The first electron affinity is 0.47 eV for Cs, 1.23 eV for Ge, 0.31 eV for U and 1.08 eV for Os.